DFT results

Within DFT (r2SCAN), orthorhombic ordered CdSe₀.₂Te₀.₈ (space group Imm2, #44) is found to have a mh* (harmonic average over directions) of 0.224 m0.
Within DFT (r2SCAN), monoclinic BaGa₂SiO₆ (space group C2/c, #15) is found to have an average on-site harmonic force constant for barium of 125 N/m, an average on-site harmonic force constant for gallium of 351 N/m, an average on-site harmonic force constant for silicon of 777 N/m and an average on-site harmonic force constant for oxygen of 286 N/m.
AgIn5Te8 (space group P-42m) was studied in r2SCAN's bands fitted to HSE06's (with spin-orbit coupling), where its Eg of the adopted band structure in HSE06 with spin-orbit interaction equals 0.89 eV.
Within DFT (r2SCAN), monoclinic Sr₂CaTeO₆ (space group P2₁/c, #14) (remark: without LO-TO splitting) is found to have a highest phonon wavenumber at q = 0 (without LO–TO splitting) of 732 cm⁻¹.
Within r2SCAN+rVV10, triclinic C₂₀H₂₆CoF₈N₄O₁₀ (space group P-1, #2) is found to have a second-order elastic constant C44 of 8.5 GPa, a second-order elastic constant C55 of 7.0 GPa, a second-order elastic constant C66 of 7.8 GPa, a second-order elastic constant C14 of -1.9 GPa, a second-order elastic constant C15 of -2.0 GPa and a second-order elastic constant C16 of -2.3 GPa.
monoclinic CuCrHfS₄ (space group Cm, #8) was studied in DFT (r2SCAN), where its Cu-site Vzz equals -3.20 ×10²¹ V/m², its EFG asymmetry parameter η at the Cu site equals 0.00, its Cu quadrupolar coupling magnitude equals 17.0 MHz, its highest Cu NQR frequency equals 8.52 MHz, its Cr-site Vzz equals -1.90 ×10²¹ V/m² and its EFG asymmetry parameter η at the Cr site equals 0.32.
Within r2SCAN+rVV10, rhombohedral Sb₃Se₂ (space group R-3m, #166) is found to have a ρλ product along the least favorable axis of 17.4 ×10⁻¹⁶ Ω m².
cubic MoSnO₄ (space group P2₁3, #198) (+1.5% biaxial strain parallel to (001)) was studied in DFT-PBEsol (remark: without LO-TO splitting), where its highest phonon wavenumber at q = 0 (without LO–TO splitting) equals 916 cm⁻¹. When MoSnO4 (P213) is measured, the highest zone-centre phonon is 911 cm⁻¹ (nanostructure, Raman).